Simulation summary

compound & space group & system & lab value & theory & remark & result \\
\hline
NbGaGe & Fdd2 & - & - & r2SCAN & - & calculated density 8.00 g/cm^3; energy above the convex hull of competing phases 26 meV per atom; E$_{coh}$ per atom 4.72 eV atom⁻¹; electronic density of states at the Fermi level N(E$_F$) 0.30 per eV per atom \\
MnNiIr6 & P4/mmm & - & - & r2SCAN & - & local magnetic moment on Mn 3.27 μB; local magnetic moment on Ni -1.02 μB \\
CsNbS2 & P-6m2 & - & - & PBEsol & - & wavenumber of the lowest-lying optical phonon at the Brillouin zone centre (negative if imaginary) 73.91 cm^-1 \\
Cs$_7$Ag$_4$ & P3 & (10$\bar{1}$3) facet & - & r2SCAN & perhaps lowered by a distortion & specific surface energy 0.13 J m⁻² \\
Hf$_2$SnGeO$_8$ & I$\bar{4}$2m & - & - & r2SCAN & - & calculated bandgap energy 3.23 eV \\
Mg$_2$Au$_9$ & C2/m & - & - & r2SCAN & - & real relative permittivity (n² − k²) at 633 nm -16; imaginary part of the dielectric function at 633 nm 7.2 \\
KCr$_3$Se$_3$ & P6$_3$/m & - & - & r2SCAN & - & E_above_hull 8 meV per atom; E$_{coh}$ per atom 3.55 eV atom⁻¹; calculated density 4.44 g/cm^3 \\
W3Mo2Ru & P4/mmm & - & - & optB88-vdW & - & calculated bandgap energy 0.00 eV \\
Zn$_2$AlCr$_3$S$_8$ & R$\bar{3}$m & at a temperature of 300 K & - & r2SCAN & - & cubic force at classical thermal amplitudes (% of harmonic) 16; percent 4-phonon contribution to τ⁻¹ of heat-carrying phonons 4; wave-like tunneling share of κ$_L$ in percent 1 \\
Pd$_3$Ag$_2$As$_2$ & C2/m & - & - & r2SCAN & - & ρλ product along the least favorable axis 27.2 ×10⁻¹⁶ Ω m² \\
Bi$_2$InS$_4$ & Pbam & - & - & HSE06 & - & calculated energy gap including spin-orbit interaction 0.00 eV \\
CaWO$_4$ & I4$_1$/a & Li-on-Ca substitution (Li$_{\mathrm{Ca}}$), at the defect's most favorable μ limit & - & r2SCAN with HSE06 band edges & further charges may be stable & formation energy with the Fermi level at midgap 0.64 eV \\
tetragonal Ga$_2$AsP(100) [zincblende (110)] with a cubic LiF(100) overlayer, fit 2 & - & - & - & r2SCAN+rVV10 & - & work per unit area to separate the interface into two free surfaces 0.190 J m⁻²; shortest distance across the interface 2.18 Å; interface dipole (ID) -1.87 eV \\
V5Mn6Si & Cmmm & - & - & PBEsol & - & magnetic moment 0.06 μB per atom \\
Nd$_{12}$Re$_5$C$_{15}$ & P$\bar{6}$2m & - & - & r2SCAN & - & bulk modulus K 121 GPa \\
La$_2$NiZn & P2$_1$/m & (100) facet, NSP calculation & - & r2SCAN+rVV10 & - & work function Φ 2.72 eV \\
ScHfBi & I4/mmm & - & - & r2SCAN & - & magnitude of the Hf quadrupole coupling constant 1146 MHz; highest pure quadrupole resonance frequency of hafnium 243 MHz; principal EFG component V$_{zz}$ at the Bi site 3.09 ×10²¹ V/m²; quadrupole asymmetry parameter for bismuth 0.00; magnitude of the Bi quadrupole coupling constant 31.6 MHz; highest pure quadrupole resonance frequency of bismuth 5.26 MHz \\
BaAu$_2$Sn & R$\bar{3}$m & - & - & r2SCAN & - & cell volume per atom 27.9 Å^3/atom \\
CaMoO$_4$ & I4$_1$/amd & at a temperature of 300 K & CaMoO4 (I41/a): thermal conductivity = 3.95 W/(m K) (in the basal plane, 295 K, quoted from Flournoy and Brixner 1965); CaMoO4 (tetragonal, I41/a): thermal conductivity = 3.8 W/(m K) (along c, 300 K) & r2SCAN & - & lattice thermal conductivity κ$_L$ in the a direction 2.9 W/m·K; lattice thermal conductivity along the b axis 2.9 W/m·K; c-axis phonon thermal conductivity k$_{ph}$ 2.3 W/m·K \\
Y$_4$RuIr$_3$ & I4/mmm & - & - & r2SCAN & - & density of states at the Fermi level 0.38 per eV per atom \\
Rb$_3$NdDy$_2$S$_6$ & C2/m & - & - & r2SCAN+rVV10 & - & cell volume per atom 27.6 Å^3/atom \\
Fe$_6$SiB & P2$_1$/m & - & - & r2SCAN & - & bulk modulus K 179 GPa \\
Sr$_2$LiAuIn$_4$ & Amm2 & - & - & MACE-MPA-0 (machine-learned potential) & - & wavenumber of the lowest-lying optical phonon at the Brillouin zone centre (negative if imaginary) 47.69 cm^-1 \\
Fe$_2$MnGa & Immm & - & - & r2SCAN & - & modulus of rigidity (G) 56.8 GPa; elastic modulus 148 GPa; Poisson ratio 0.30; calculated density 7.66 g/cm^3; incompressibility K 119 GPa; Ranganathan–Ostoja-Starzewski anisotropy index 4.9 \\
V4ZnAlN2 & P-6m2 & - & - & r2SCAN & - & bulk modulus K 172 GPa \\
CaAgP & P-62m & holes & - & r2SCAN with spin–orbit coupling & The undoped crystal's own electrons and holes change the coefficient by 10 μV/K or more up to 10¹⁸ per cm³ at 300 K, up to 10¹⁹ at 600 K and up to 10¹⁹ at 900 K, and the second set's often at heavier doping and lower temperature too. Those values hang on the gap, and on giving electrons and holes the same relaxation time. r2SCAN usually makes a gap too narrow. HSE06 gives these bands a gap of 0.18 eV & largest ratio of power factor to scattering time at 300 K with a thermopower of at least 100 μV/K in magnitude 2.1 ×10¹⁰ W/(m K² s); largest ratio of power factor to scattering time at 600 K with a thermopower of at least 100 μV/K in magnitude 5.0 ×10¹⁰ W/(m K² s); largest ratio of power factor to scattering time at 900 K with a thermopower of at least 100 μV/K in magnitude 9.8 ×10¹⁰ W/(m K² s) \\
K2TlPuO6 & Fm-3m & - & - & r2SCAN & - & E_above_hull 9 meV per atom; E$_{coh}$ per atom 4.33 eV atom⁻¹; calculated density 6.82 g/cm^3; E$_{form}$ (SOC) -1.970 eV atom⁻¹ \\
Er$_2$Pd$_2$In & P4/mbm & - & - & r2SCAN & - & width of the photon-energy range with hyperbolic dispersion 0.00 eV; average interband ε₂ between 800 and 2500 nm 43 \\
In$_2$GaF$_5$ & I4mm & - & - & r2SCAN+rVV10 & - & magnitude of the Ga quadrupole coupling constant 6.22 MHz; highest pure quadrupole resonance frequency of gallium 3.11 MHz \\
Bi$_2$Pt$_2$O$_7$ & Fd$\bar{3}$m & - & - & GW (G0W0@r2SCAN) & - & calculated bandgap energy 1.93 eV \\
BaRh$_2$Sn & P6$_3$/mmc & - & - & r2SCAN & - & real relative permittivity (n² − k²) at 633 nm 0.19; imaginary part of the dielectric function at 633 nm 12 \\
Pt$_5$Se$_6$Te$_4$ & P$\bar{3}$m1 & Nb-on-Pt substitution (Nb$_{\mathrm{Pt}}$) (next to 3 Se and 3 Te), on 1 of 20 sublattice sites & - & r2SCAN+D3(BJ) & - & unit-cell edge length a 3.861 Å; c-axis length 26.19 Å; average of the 6 shortest interatomic distances from the doping site 2.695 Å; change in cell volume per atom 1.476 % \\